Calculated properties

At the PBEsol+DMFT level, Mg$_4$MnCd$_3$S$_4$Te$_4$ [Cm, #8] (+1.5% uniaxial strain along [010]) shows a theoretical VBM–CBM gap of 1.96 eV.
At the DFT (r2SCAN) level, a random solid solution of Cr$_{0.5}$Mn$_{0.5}$As [P6$_3$/mmc, #194] shows an average sphere-integrated spin moment magnitude per Mn atom of 3.76 μ_B, an average sphere-integrated spin moment magnitude per Cr atom of 3.10 μ_B and an average sphere-integrated spin moment magnitude per As atom of 0.20 μ_B.
According to r2SCAN+rVV10 with HSE06 band edges, P42/mnm MgF2(110) on C2/m Lu2Si2O7(010) has a valence band offset E$_v$(MgF$_2$) − E$_v$(Lu$_2$Si$_2$O$_7$) of -3.36 eV and a conduction band offset E$_c$(MgF$_2$) − E$_c$(Lu$_2$Si$_2$O$_7$) of -0.46 eV.
At the r2SCAN with HSE06 band edges level, IrO$_2$ on top of InAlAs$_2$(001) (remark: this method failed a lab check: a barrier's change between two contacts on one III–V crystal; this method failed a lab check: a barrier's change between two nitrides or other such compounds on Si or Ge) shows an electron barrier height of 0.965 eV and a hole barrier height of 0.395 eV.
According to r2SCAN+U, Tl$_2$HgPuCl$_6$ [R3, #146] has an energy above the convex hull of 153 meV/atom and a crystal density of 4.69 g/cc.
At the r2SCAN+rVV10 level, C$_2$H$_3$K$_2$O$_5$P [P2$_1$/c, #14] shows a 1D u$_{rms}$(K) at 298 K of 0.139 Å, a 1D u$_{rms}$(H) at 298 K of 0.173 Å, a 1D u$_{rms}$(C) at 298 K of 0.118 Å, a 1D u$_{rms}$(P) at 298 K of 0.112 Å and a 1D u$_{rms}$(O) at 298 K of 0.142 Å.
According to r2SCAN+U, Li2Mn3GaO8 [C2/m] has a band-gap shift per unit pressure of -5.1 meV/GPa, a theoretical band gap volume deformation potential of 0.69 eV, a logarithmic volume derivative of the magnetic moment of 0.34 and a bulk modulus of 137 GPa.
At the DFT-PBEsol level, Cs$_2$YBiS$_4$ [P2/m, #10] shows a hole effective mass m$_h$* harmonically averaged over directions of 0.474 m_e, a modulus of rigidity (Hill average) of 25.00 GPa, a Young's modulus E in the Hill approximation of 62.99 GPa, a ν (Hill average) of 0.260 and a v$_L$ (polycrystal) of 3.933 km s⁻¹.
As measured, BaO (Fm-3m) has a highest zone-centre phonon of 146 cm⁻¹ (infrared TO mode). At the DFT-PBEsol level, NiAs-type BaO [P63/mmc] (remark: without LO-TO splitting) shows a maximum zone-center phonon frequency (no LO-TO splitting) of 427 cm⁻¹.
According to r2SCAN+rVV10, a sheet of TaOI2 [C2/m] (2 layers) has a surface ionisation energy of 5.25 eV.
At the r2SCAN+U+rVV10 level, RbSrMnI$_5$ [C2/c, #15] shows an EFG tensor eigenvalue V$_{zz}$ for Rb of 3.53 ×10²¹ V/m², an EFG asymmetry (Rb) of 0.27, a Rb NQCC (absolute value) of 11.4 MHz, a highest pure quadrupole resonance frequency of rubidium of 5.77 MHz, an EFG tensor eigenvalue V$_{zz}$ for Sr of -4.84 ×10²¹ V/m² and an EFG asymmetry (Sr) of 0.18.
According to DFT (r2SCAN), Re$_2$N [P6$_3$/mmc, #194] has a crystal density of 18.74 g/cc, a formation energy ΔE$_{cp}$ relative to the most competing phases of 41 meV/atom, an atomization energy per atom of 6.68 eV atom⁻¹ and a total DOS at the Fermi energy of 0.33 per eV per atom.
According to DFT (r2SCAN), PtS [P4$_2$/mmc, #131] has an α$_e$ of 0.179, an electron-polaron binding energy E$_b$ of 2.8 meV, a polaron mass for electrons of 1.1 m_e, a hole–LO-phonon Fröhlich coupling α$_h$ of 0.158 and a binding energy of the hole polaron of 2.5 meV.
At the r2SCAN+rVV10 with HSE06 band edges level, CaB$_5$O$_8$(OH)·H$_2$O [P2$_1$/c, #14] (remark: only lower bounds) shows a p-type Fermi-level pinning energy relative to the valence band maximum of 1.99 eV.
According to r2SCAN+U, Sr$_3$CoRuO$_6$ [C2/c, #15] has a stiffness coefficient c$_{44}$ of 53.1 GPa, a stiffness coefficient c$_{55}$ of 73.0 GPa, a stiffness coefficient c$_{66}$ of 62.1 GPa, a stiffness coefficient c$_{15}$ of 18.6 GPa, a stiffness coefficient c$_{25}$ of -11.3 GPa and a stiffness coefficient c$_{35}$ of -5.3 GPa.
At the mBEEF level, AuAg$_2$Sb$_4$ [C2/m, #12] shows a DOS within ~0.2 eV of E$_F$ of 0.380 states/eV per atom.
As measured, Sb2Se3 (Pnma) has a formation enthalpy of -30.5 kcal/mol (298 K, high-temperature calorimetry). At the optB86b-vdW level, Sb$_2$Se$_3$ [P31m, #157] shows a formation energy per atom of -0.14 eV atom⁻¹.
At the DFT (r2SCAN) level, Sr$_4$PdZn [C2/c, #15] shows a formation energy per atom of -0.24 eV atom⁻¹.
At the PET-MAD-S 1.6 (machine-learned potential) level, BaGeBr$_6$ [Fm$\bar{3}$m, #225] (remark: without LO-TO splitting) shows a maximum zone-center phonon frequency (no LO-TO splitting) of 208 cm⁻¹.
According to DFT (r2SCAN), Hf$_{13}$S$_{24}$ [P$\bar{1}$, #2] has a number of electrons in occupied 5d states per Hf atom of 2.7, a number of electrons in occupied 3p states per S atom of 4.6 and a sulfur 3p band centre (filled states only, Fermi level at zero) of -4.15 eV.
According to r2SCAN+U+rVV10, CrSO$_4$·5H$_2$O [P$\bar{1}$, #2] has a stiffness coefficient c$_{11}$ of 71.8 GPa, a stiffness coefficient c$_{12}$ of 38.3 GPa, a stiffness coefficient c$_{13}$ of 27.8 GPa, a stiffness coefficient c$_{22}$ of 67.9 GPa, a stiffness coefficient c$_{23}$ of 22.9 GPa and a stiffness coefficient c$_{33}$ of 35.1 GPa.
At the r2SCAN+rVV10 level, C$_{10}$H$_{12}$O$_2$ [P$\bar{1}$, #2] shows a cell volume per atom of 9.1 Å3/atom.
At the r2SCAN+U level, ZnNiF4 [Cmmm] shows a bulk modulus of 121 GPa.
At the DFT (r2SCAN) level, Zn$_3$InAlO$_6$ [R3m, #160] (remark: without LO-TO splitting) shows a maximum zone-center phonon frequency (no LO-TO splitting) of 697 cm⁻¹.